Crystal, Symmetry, Case, experimental value, Theory, Result
MgAu₂In, Fm3̄m, -, -, r²SCAN, E_hull 40 meV atom⁻¹; E_coh 3.15 eV per atom; N(EF) 0.25 per eV per atom; bare linear specific-heat coefficient γb 2.40 mJ/(mol K²); calculated density 11.86 g/cm3; heat of formation with spin-orbit effects included -0.412 eV per atom
cubic Mg₂Ge, -, -, "linear thermal expansion coefficient 15 10⁻⁶/K (300 K, quoted from Chung et al.), Grüneisen parameter 1.38 (high-temperature value, thermal expansion), heat capacity 16.62 cal/(mol K) (298 K), standard entropy 20.67 cal/(mol K) (298 K)", LDA, lowest zone-center optical phonon frequency (negative if imaginary) 222.1 cm-1; isotropically averaged linear thermal expansion coefficient (TEC) at 300 K 15.02 ppm/K; mode-averaged Grüneisen parameter at T = 300 K 1.376; Cp at 300 K 70.38 J/(mol K); 298.15 K entropy 87.30 J/(mol K)
Sr₃RhSb₃, C2/m, -, -, r2SCAN+rVV10, E_hull 107 meV atom⁻¹; E_coh 3.84 eV per atom; N(EF) 0.44 per eV per atom; bare linear specific-heat coefficient γb 7.28 mJ/(mol K²); calculated density 5.74 g/cm3; heat of formation with spin-orbit effects included -0.979 eV per atom
Y₃Co₂Al₇, R3̄m, -, -, r²SCAN, E_hull 54 meV atom⁻¹; E_coh 4.41 eV per atom; N(EF) 0.58 per eV per atom; bare linear specific-heat coefficient γb 16.3 mJ/(mol K²); calculated density 4.39 g/cm3
BeCd₃Se₂Te₂, Cmm2, -, -, PET-OMAD-S (machine-learned potential), lowest zone-center optical phonon frequency (negative if imaginary) 37.66 cm-1; isotropically averaged linear thermal expansion coefficient (TEC) at 300 K 5.915 ppm/K; mode-averaged Grüneisen parameter at T = 300 K 0.624; Cp at 300 K 188.24 J/(mol K); 298.15 K entropy 325.36 J/(mol K)
FeSe₄, C2/m, on the lattice of RuSe4, -, PBEsol+DMFT, electronic specific heat coefficient 6.885 mJ/(mol K²)
spinel MgAl₂S₄, -, -, -, r²SCAN, vibrational contribution to the entropy at 50 K 6.3 J/(mol K); vibrational contribution to the entropy at 100 K 32.2 J/(mol K); vibrational contribution to the entropy at 200 K 100.1 J/(mol K); vibrational contribution to the entropy at 298 K 156.1 J/(mol K); vibrational contribution to the entropy at 600 K 268.1 J/(mol K); vibrational contribution to the entropy at 1000 K 354.9 J/(mol K)
KNbS₂, P6₃/mmc, temperature: 300, -, "self-consistent phonons (a learned potential corrected by r2SCAN, on DFT's structure as the potential relaxed it when warm)", "SCPH vibrational entropy S_vib at 300 K (r2SCAN-corrected potential) 104.8 J/(mol K); minimum T with no imaginary phonon modes (SCPH + r²SCAN-corrected MLIP) 0.0 K; anharmonicity measure σ^A at 300 K without zero-point motion (SCPH, r2SCAN-corrected potential) 0.16"
LaCu2, P6/mmm, -, -, r²SCAN, Cp(300 K) 75.3 J/(mol K); specific heat (300 K) 0.283 J/(g K); Cel 1.2 J/(mol K)
LaNi8Si3, C2/c, -, -, r²SCAN, E_hull 22 meV atom⁻¹; E_coh 5.12 eV per atom; N(EF) 0.65 per eV per atom; bare linear specific-heat coefficient γb 18.4 mJ/(mol K²); calculated density 7.72 g/cm3
La3RuSb, Pm-3m, -, -, PBEsol+DMFT, electronic specific heat coefficient 10.585 mJ/(mol K²)
TlSbF₄, P2₁/c, -, -, r²SCAN, heat capacity at constant volume (50 K) 56.4 J/(mol K); heat capacity at constant volume (100 K) 89.4 J/(mol K); heat capacity at constant volume (200 K) 122.4 J/(mol K); heat capacity at constant volume (298 K) 135.0 J/(mol K); heat capacity at constant volume (600 K) 145.8 J/(mol K); heat capacity at constant volume (1000 K) 148.2 J/(mol K)